1. ordered Sr0.5Ca0.5O (space group P4/mmm): hybrid DFT (HSE06) calculated VBM–CBM gap 4.92 eV
2. BaCu2Pt3 (space group P6/mmm): DFT (r2SCAN) ħω_ph at 50% of cumulative ρ(77 K) 10 meV
3. Sr4Rh2CuZn (space group P-6m2), (0001) surface, ending in Sr over RhCu and, on the other side, ending in Sr over RhZn: r2SCAN+rVV10 average surface energy of the two slab faces 0.33 J/m2, energy per unit area to cleave the crystal 41.2 meV Å⁻², isotropic part of the mean tensile surface stress -0.4 N/m
4. BaTe (space group Pm-3m), -1.5% biaxial strain in the (001) plane, other dimensions held: DFT (PBEsol) lowest optical phonon frequency at Γ (imaginary shown as negative) 78.64 cm^-1
5. CrRe2O8 (space group C2/m): r2SCAN+U+rVV10 net spin moment 0.00 Bohr magnetons per atom
6. MnGaRhO6 (space group P42nm): r2SCAN+U zz component of the Mn electric-field-gradient tensor in its principal axis system 1.66 ×10²¹ V/m², quadrupole asymmetry parameter for manganese 0.14, magnitude of the Mn quadrupole coupling constant 13.2 MHz, maximum manganese nuclear quadrupole resonance (NQR) frequency 3.95 MHz, zz component of the Ga electric-field-gradient tensor in its principal axis system -2.40 ×10²¹ V/m², quadrupole asymmetry parameter for gallium 0.47
7. InSe3 (space group P1): r2SCAN+rVV10 and r2SCAN frequency of the strongest IR mode 159 cm^-1, highest infrared intensity among the vibrational modes 84.5 km/mol, ΣI_IR 513 km/mol, maximum polar LO phonon wavenumber 263 cm^-1
8. HfZrO4 (space group P21/c), at 300 K: DFT (r2SCAN) a-axis κph within one 100 nm crystallite 8.8 W/m-K, lattice thermal conductivity along the b axis within a single 100 nm grain 7.9 W/m-K, single-grain lattice thermal conductivity κl (c axis, 100 nm grain) 9.7 W/m-K
9. Pb2Rb2SSe2 (space group C2/m): r2SCAN+rVV10 shifted to the HSE06 gap refractive index at 589 nm at 26° to the c axis 2.52, index of refraction for b-polarized light (589 nm) 2.75, index of refraction at 589 nm along a principal axis tilted 53° from a 3.62
10. AuRh(SO4)2 (space group C2/m): DFT (r2SCAN) zz component of the Rh electric-field-gradient tensor in its principal axis system 2.92 ×10²¹ V/m², quadrupole asymmetry parameter for rhodium 0.33, zz component of the S electric-field-gradient tensor in its principal axis system 1.62 ×10²¹ V/m², quadrupole asymmetry parameter for sulfur 0.51, magnitude of the S quadrupole coupling constant 2.71 MHz, maximum sulfur nuclear quadrupole resonance (NQR) frequency 1.41 MHz
11. P2S6SbTl (space group P21): DFT (PBEsol) cell volume per atom 23.5 Å³ per atom
12. Ce2Na3Se6Y (space group C2/m): r2SCAN+rVV10 cell volume per atom 26.7 Å³ per atom
13. GeS4SrZn (space group I-4): DFT (r2SCAN) lowest optical phonon frequency at Γ (imaginary shown as negative) 87.89 cm^-1, one-third of the trace of the high-frequency dielectric tensor 4.945, long-wavelength index of refraction (isotropic average) 2.224, signed birefringence (nε − nω) -0.073
14. Ag6SeSF2 (space group P1): DFT (r2SCAN) maximum longitudinal piezoelectric stress coefficient 0.42 C/m2, max. thickness-mode k² 2.2 %, largest effective transverse piezoelectric coefficient of a clamped film 0.84 C/m2
15. beta-N4Si3 (space group P63/m), O dopant on a N site neighboring a B dopant on a Si site: hybrid DFT (HSE06) (remark: the host may rearrange around O_N(0)) association energy (positive means attraction) for neutral defects 5.25 eV
16. AgGa5Zn6 (space group Pmmm): DFT (r2SCAN) Ag 4d partial density of states at the Fermi level per eV per Ag atom 0.055, Zn 3d partial density of states at the Fermi level per eV per Zn atom 0.009, Ga 4s partial density of states at the Fermi level per eV per Ga atom 0.076, Ga 4p partial density of states at the Fermi level per eV per Ga atom 0.30
17. HfOZr2 (space group Pnna): DFT (r2SCAN) net spin moment 0.00 Bohr magnetons per atom
18. NiP2Sr2 (space group C2/m): DFT (r2SCAN) elastic stiffness constant C11 116 GPa, elastic stiffness constant C12 29.9 GPa, elastic stiffness constant C13 46.8 GPa, elastic stiffness constant C22 141 GPa, elastic stiffness constant C23 32.4 GPa, elastic stiffness constant C33 111 GPa
19. ordered BeSe0.5S0.5 (space group Pna21): DFT (r2SCAN) enthalpy of formation -1.07 eV/atom
20. CrK2NpTe4 (space group P2/m): r2SCAN+rVV10 μ_Cr 3.43 μ_B, μ_Np 3.75 μ_B
21. Na3AlF6 (space group R3): DFT (r2SCAN) B0 55 GPa
22. Al7Mg3Pd4 (space group C2/m): DFT (r2SCAN) 4d orbital population per Pd atom (occupied states) 9.4, occupied Pd 4d band center relative to the Fermi level -4.20 eV, 3p orbital population per Al atom (occupied states) 2.4, occupied Al 3p band center relative to the Fermi level -3.63 eV
23. Ge3Mg3Pt2 (space group Cmcm): DFT (r2SCAN) 5d orbital population per Pt atom (occupied states) 9.1, occupied Pt 5d band center relative to the Fermi level -4.20 eV, 4s orbital population per Ge atom (occupied states) 1.6, occupied Ge 4s band center relative to the Fermi level -9.10 eV, 4p orbital population per Ge atom (occupied states) 3.4, occupied Ge 4p band center relative to the Fermi level -3.73 eV
24. C28H14Cl2N4 (space group P-1), +2.25% biaxial strain in the (001) plane: vdW-DF2 cell volume per atom 11.4 Å³ per atom [lab value: unstrained C28H14Cl2N4 (P-1): volume = 11.19 Å³/atom (274 K, diffraction)]
25. Se7TaY3 (space group Cmcm): DFT (r2SCAN) calculated density 5.674 g/cm^3, mean NN distance 2.672 angstrom, lattice parameter a 9.264 angstrom, unit cell dimension b 13.23 angstrom, lattice parameter c 9.555 angstrom, average distance from the Se site to its first coordination shell 2.744 angstrom
26. CuAsTe (space group Pnma): DFT (r2SCAN) mean phonon frequency 138 cm^-1, TD derived from the average phonon frequency 264 K, max. phononic bandgap width 0 cm^-1, zero-point energy (ZPE) 25.6 meV per atom, specific heat at constant volume at 298 K 0.269 kJ/(kg K)
27. BaSi2-type Ge2Sr: r2SCAN+rVV10 shear modulus of elasticity 24 GPa, E 60 GPa
28. C20H14Br4N6O6 (space group P-1): r2SCAN+rVV10 hole eff. mass (2° from [10−1]) 7.4 m_e, hole eff. mass (7° from [101]) 17 m_e
29. S3ScY (space group R3c): DFT-LDA enthalpy of formation -2.12 eV/atom
30. D022 Al3Nb: OFR2 lattice parameter a 3.826 angstrom, lattice parameter c 8.557 angstrom [lab value: a = 3.848, c = 8.615 Å (tetragonal)]
31. CaCoOS (space group Cmc21): r2SCAN+rVV10 calculated VBM–CBM gap 1.21 eV
32. AuTa2 (space group Fmmm): DFT (r2SCAN) cell volume per atom 17.6 Å³ per atom